{"compound": "Y4InSnC2", "space_group": "P-6m2, hexagonal", "method": "DFT (r2SCAN)", "interband contribution to ε2 at 0.5 eV": 9.8, "interband contribution to ε2 at 0.75 eV": 11, "interband contribution to ε2 at 1 eV": 18, "interband contribution to ε2 at 1.25 eV": 18, "interband contribution to ε2 at 1.5 eV": 20, "interband contribution to ε2 at 2 eV": 11}
{"compound": "LaMgCu2Zn", "space_group": "I-4m2, tetragonal", "method": "DFT (r2SCAN)", "width of the hyperbolic region [eV]": 0.00, "average interband contribution to Im(ε) in the 800–2500 nm range": 40}
{"compound": "Fe3InSn5", "space_group": "P6/mmm", "method": "DFT (r2SCAN)", "Fe 3d projected DOS at the Fermi level (states/eV per Fe atom)": 0.44, "In 5s projected DOS at the Fermi level (states/eV per In atom)": 0.044, "In 5p projected DOS at the Fermi level (states/eV per In atom)": 0.22, "Sn 5s projected DOS at the Fermi level (states/eV per Sn atom)": 0.066, "Sn 5p projected DOS at the Fermi level (states/eV per Sn atom)": 0.23}
{"compound": "Mn3Si2Te6", "space_group": "P-31c, trigonal", "system": "at 1.5 GPa", "method": "DFT-PBEsol", "remark": "not the ground state", "DOS within ~0.4 eV of EF [states/eV per atom]": 0.572, "spin polarisation near the Fermi level [%]": -9.74, "maximum atom-resolved spin moment [Bohr magnetons]": 3.754, "lab value": "Mn3Si2Te6 (P-31c) at ambient pressure: ordered moment 4.55 μB (for Mn, neutron diffraction)"}